## NaBC5 [#6], nonmagnetic calculation
r²SCAN results
shear elastic modulus: 81 GPa
Young's modulus (Y): 199 GPa

## YLu2AlN4 [R3m]
r2SCAN+SOC results
harmonic average of the effective mass of holes over crystal directions: 0.398 m0

## CoAuAs2S2 [P21]
GGA-PBEsol results
calculated energy gap: 0.00 eV

## Na5C3N5 [#107]
HSE results
calculated smallest direct gap: 4.87 eV

## Si: silicon with 2 C, 1 N and 1 H added, and 1 Si removed, structure e2b43f
PBEsol results
ΔE vs. initial structure: -0.58 eV

## ThCs2I6 [#225]
r2SCAN+rVV10 results
E_f: -1.64 eV atom⁻¹

## tetragonal yttrium oxychloride
r2SCAN+rVV10 results
mass density: 4.66 g/cc
ΔE vs. competing phases: -109 meV per atom
E_coh: 6.32 eV atom⁻¹

## MgPdAl [P4/nmm]
r²SCAN results
mass density: 4.75 g/cc
E_coh: 3.60 eV atom⁻¹
DOS at the Fermi level: 0.463 per eV per atom

## rock-salt CsCl [Fm-3m]
GGA-PBEsol results
unit cell dimension a: 6.902 Å
mass density: 3.401 g/cc
average nearest-neighbor distance: 3.451 Å
observed: a = 7.1 Å (β (B1), above 730 K), density 3.23 g/cm³ (halite type, high-temperature phase)

## CuI2 (cupric iodide) [#12]
r2SCAN+D4 results
magnetic moment per atom: 0.00 Bohr magnetons per atom

## 2H-silicon carbide, +1.5% (0001) biaxial strain, out-of-plane dimension fixed
GGA-PBE results
wavenumber of the lowest-lying optical phonon at the Brillouin zone centre (negative if imaginary): 269.6 1/cm

## AlScO3 [P3m1], sheet, 3 layers
MACE-MPA-0+D3(BJ) (machine-learned potential) results
cleaving energy: 1.24 J m-2

## layered hexagonal MoMgN2, biaxial ε∥ = -2%, (0001) plane
LDA results
calculated energy gap: 0.92 eV

## Sn2CdMgP4 [#82]
HSE results
cell volume per atom: 25.2 Å3/atom

## CdLuCsTe3 [#63]
HSE results
calculated smallest direct gap: 2.26 eV

## YbO [Fm-3m]
r²SCAN results
mass density: 11.56 g/cc
E_coh: 5.61 eV atom⁻¹
DOS at the Fermi level: 0.509 per eV per atom

## CuKSe [#194]
HSEsol results
cell volume per atom: 23.6 Å3/atom
observed: volume 24.06 Å³/atom (diffraction)

## TiK2O2F2 [#44]
r2SCAN+rVV10 results
magnetic moment per atom: 0.00 Bohr magnetons per atom

## CaAu2Si2 [I4/mmm]
r²SCAN results
bulk modulus B: 104 GPa

## AsF5 (arsenic pentafluoride) [#87], biaxial ε∥ = +1%, (001) plane
GW (G0W0 from PBE) results
calculated energy gap: 7.78 eV

## WSeTe [#160]
PBE+D3(BJ) results
wavenumber of the lowest-lying optical phonon at the Brillouin zone centre (negative if imaginary): 140.8 1/cm
lattice thermal conductivity (κxx + κyy + κzz)/3 at room temperature: 21.24 W/mK
κph(300 K) perpendicular to the c axis: 29.99 W/mK
lattice thermal conductivity in the c direction at room temperature: 3.751 W/mK
direction-averaged lattice contribution to the thermal conductivity at room temperature with every element isotopically pure: 22.16 W/mK

## tetragonal neodymium vanadate
r²SCAN results
cell volume per atom: 14.5 Å3/atom
observed: volume 14.39 Å³/atom (diffraction)

## RbO3I [#160]
GGA-PBEsol results
bulk modulus B: 28 GPa

## IrAl2Si [P63/mmc]
r²SCAN results
mass density: 7.66 g/cc
E_coh: 5.24 eV atom⁻¹
DOS at the Fermi level: 0.31 per eV per atom